First-principles data

r²SCAN+U run on monoclinic LiFe₄(PO₄)₄ (C2) finished: energy above the ground-state hull = 16 meV atom⁻¹, ρ_calc = 3.81 g/cc
DFT-r2SCAN run on tetragonal Pd₂Be₉Zn (P4̄m2) finished: ρ_calc = 5.34 g/cc, signed distance to the hull of all other phases (positive above) = 3 meV atom⁻¹, E_coh = 3.97 eV atom⁻¹, density of states at the Fermi energy = 0.16 per eV per atom
r²SCAN+rVV10 run on monoclinic Sr₂AlGeP (P2₁/m) finished: root-mean-square displacement of Sr along one axis at 0 K = 0.046 angstrom, root-mean-square displacement of Al along one axis at 0 K = 0.056 angstrom, root-mean-square displacement of Ge along one axis at 0 K = 0.048 angstrom, root-mean-square displacement of P along one axis at 0 K = 0.053 angstrom
r²SCAN+rVV10 run on Sn(100)–ZrO₂(001) (baddeleyite type) interface (remark: this method failed a lab check: a work of adhesion's change between two substrates) finished: work of separation = 0.65 J/m^2, work of adhesion (capped at twice the metal surface energy) = 0.65 J/m^2, contact angle = 85 degrees
DFT-r2SCAN run on orthorhombic CrB (Pnma) finished: compression modulus = 201 GPa [lab value: CrB (Cmcm): bulk modulus = 269 GPa (powder, X-ray diffraction under hydrostatic compression)]
r²SCAN with HSE06 band edges run on monoclinic Ca₅Si₂N₆ (C2/m), vacancy on the N sublattice, Wyckoff position 4i (0.36, 0, 0.07), at the chemical potential limit that most favours the defect (remark: further charges may be stable) finished: formation energy (E_F = E_g/2) = 0.68 eV
r²SCAN+rVV10 run on hexagonal TaSe₂ (P6̄m2) finished: electronic DOS in a window of about ±0.4 eV centered on the Fermi energy = 0.636 states/eV per atom
DFT-r2SCAN run on orthorhombic Zr₃Rh (Cmcm) finished: Zr 4d orbital occupancy per atom = 3.0, zirconium 4d band centre (filled states only, Fermi level at zero) = -1.60 eV, Rh 4d orbital occupancy per atom = 8.3, rhodium 4d band centre (filled states only, Fermi level at zero) = -3.18 eV
DFT-r2SCAN run on monoclinic AgAu₃ZnGa (P2₁/m) finished: absorption cross section per unit volume of a small sphere in water from 400 to 700 nm = 16 μm²/μm³, absorption cross section per unit volume of a small sphere in water from 700 to 1350 nm = 2.2 μm²/μm³
DFT-r2SCAN run on tetragonal MoPd₂Au (P4/mmm) finished: Mo 4d orbital occupancy per atom = 5.1, molybdenum 4d band centre (filled states only, Fermi level at zero) = -2.67 eV, Pd 4d orbital occupancy per atom = 9.2, palladium 4d band centre (filled states only, Fermi level at zero) = -3.22 eV, Au 5d orbital occupancy per atom = 9.7, gold 5d band centre (filled states only, Fermi level at zero) = -4.31 eV
r²SCAN+U+rVV10 run on K3Na3MnI8 (R-3m) finished: θ_CW = -2.3 K
DFT-r2SCAN run on orthorhombic Sr₂Ir₃Ge₅ (Ibam) finished: absorption cross section per unit volume of a small sphere in water from 400 to 700 nm = 17 μm²/μm³, absorption cross section per unit volume of a small sphere in water from 700 to 1350 nm = 6.6 μm²/μm³
r²SCAN with HSE06 band edges run on monoclinic Cu₂SnS₃, H interstitial defect, in the growth environment that most promotes this defect (remark: further charges may be stable) finished: formation energy (E_F = E_g/2) = 1.29 eV
DFT-r2SCAN run on orthorhombic BaNb₂O₆(0 0 1) slab (C222₁), outermost layer a half layer of Ba₂O₂, subsurface 3 O, from the bulk band edges finished: surface electron affinity = 2.33 eV
DFT-r2SCAN run on tetragonal LaLuCu₂O₂Se₂ (P4mm), uniaxially strained by -1.6% along [100] finished: frequency of the lowest Γ-point optical mode (negative values denote imaginary frequencies) = 48.67 cm^-1, mean high-frequency relative permittivity = 7.304, directionally averaged long-wavelength refractive index = 2.703
DFT-r2SCAN run on monoclinic Li₃NiIr₅Zn (Cm) (remark: the magnetic order is undecided) finished: maximum local magnetic moment = 0.08 Bohr magnetons, μ_0M_s = 0.01 T, absolute spin polarisation at the Fermi level = 2 %, energy of the lowest non-ferromagnetic order relative to the ferromagnetic state = 0.0 meV per magnetic atom
DFT-r2SCAN run on orthorhombic Ba(NO₃)Cl (Pnma) finished: calculated smallest direct gap = 3.73 eV
DFT-r2SCAN run on tetragonal La₂PdCu₃Ge₄ (P4̄m2) finished: La 5d orbital occupancy per atom = 2.2, lanthanum 5d band centre (filled states only, Fermi level at zero) = -2.63 eV, La 4f orbital occupancy per atom = 0.2, lanthanum 4f band centre (filled states only, Fermi level at zero) = -1.90 eV, Pd 4d orbital occupancy per atom = 9.2, palladium 4d band centre (filled states only, Fermi level at zero) = -3.43 eV
HSE06 with spin–orbit coupling run on 2H-MoSe₂ finished: conductivity-to-relaxation-time ratio (undoped, a direction, 900 K) = 0.0017 ×10¹⁸ per Ω m s, intrinsic c-axis conductivity per unit relaxation time (σ_c/τ) at T = 900 K = 0.0014 ×10¹⁸ per Ω m s
DFT-r2SCAN run on tetragonal La₂Ni₃AuSi₄ (P4̄m2) finished: lightness (L*) = 73, a* coordinate in CIELAB color space = -1, CIELAB yellow-blue coordinate b* = 1, C* = 1
DFT-HSE06 run on ScPdCuSn (F-43m) finished: frequency of the lowest Γ-point optical mode (negative values denote imaginary frequencies) = 100.6 cm^-1
DFT-r2SCAN run on FePtNi4 (P2/m) finished: mean atomic volume = 11.7 Å³ per atom
r²SCAN+rVV10 shifted to the HSE06 gap run on monoclinic Pb₆Se₅S (C2/m) finished: calculated absorption onset energy minus bandgap = 0.21 eV, photon energy at which the direct absorption coefficient reaches 10 μm⁻¹ = 1.79 eV, direct absorption coefficient at 589 nm = 20 per μm, ideal PCE at 0.5 μm absorber thickness (direct transitions only) = 21.1 %
the study of a defect in DD-RSH-CAM (with r²SCAN+rVV10's lattice and size correction) run on monoclinic HgZn₂Te₃ (Cc), Br interstitial defect finished: DD-RSH-CAM donor ionization energy = 0.76 eV, defect acceptor level above the VBM (DD-RSH-CAM) = 1.17 eV, deepest defect level from the nearest band edge (DD-RSH-CAM) = 0.76 eV
DFT-r2SCAN run on tetragonal Y₂Cu₃Zn₅ (P4̄m2) finished: ħω_p = 5.82 eV, r.m.s. Fermi speed = 6.54 ×10⁵ m/s, electrical resistivity times electron MFP = 9.98 ×10⁻¹⁶ Ω m², minimum plasma frequency = 3.95 eV, ħω_p (max) = 6.56 eV, resistivity–mean free path product along the best axis = 7.78 ×10⁻¹⁶ Ω m²
r²SCAN+rVV10 run on monoclinic KTlZn₂Cl₈ (C2/m) finished: calculated direct band gap with SOC = 1.99 eV
DFT-r2SCAN run on wurtzite GaN (P6₃mc), C-on-Ga substitution neighboring a Sc-on-Ga substitution finished: lowest energy found at a separation of 4.5 Å relative to the nearest-neighbor pair (charge state +1) = 0.45 eV
DFT-r2SCAN run on tetragonal Ni₇GeAs₂ (I4/mmm) finished: mean atomic volume = 12.3 Å³ per atom
DFT-r2SCAN run on orthorhombic Lu₂FeCo₂ (Immm) finished: mean surface energy of the equilibrium morphology = 1.64 J/m^2, Wulff area fraction of the main facet family = 30 %, Wulff shape flatness = 1.13, elongation of the Wulff shape = 1.05, sphericity of the equilibrium crystal shape = 0.96, formation energy of a 5-nanometer particle = 0.056 eV atom⁻¹
DFT-HSE06 run on GaCrIrO6 (P42nm) finished: calculated bandgap = 0.83 eV
r²SCAN with HSE06 band edges run on orthorhombic Ti₃Sn₇O₂₀ (Cmmm), Ti on the Sn site, 2c site (0.5, 0, 0.5), most favorable growth conditions for this defect finished: formation energy (E_F = E_g/2) = 0.03 eV
r²SCAN+D3(BJ) run on tetragonal TiNbTe (P4/nmm), same cell size and shape as TiNbSe finished: mean NN distance = 2.734 angstrom, mean Te-site bond distance (CN = 5) = 2.744 angstrom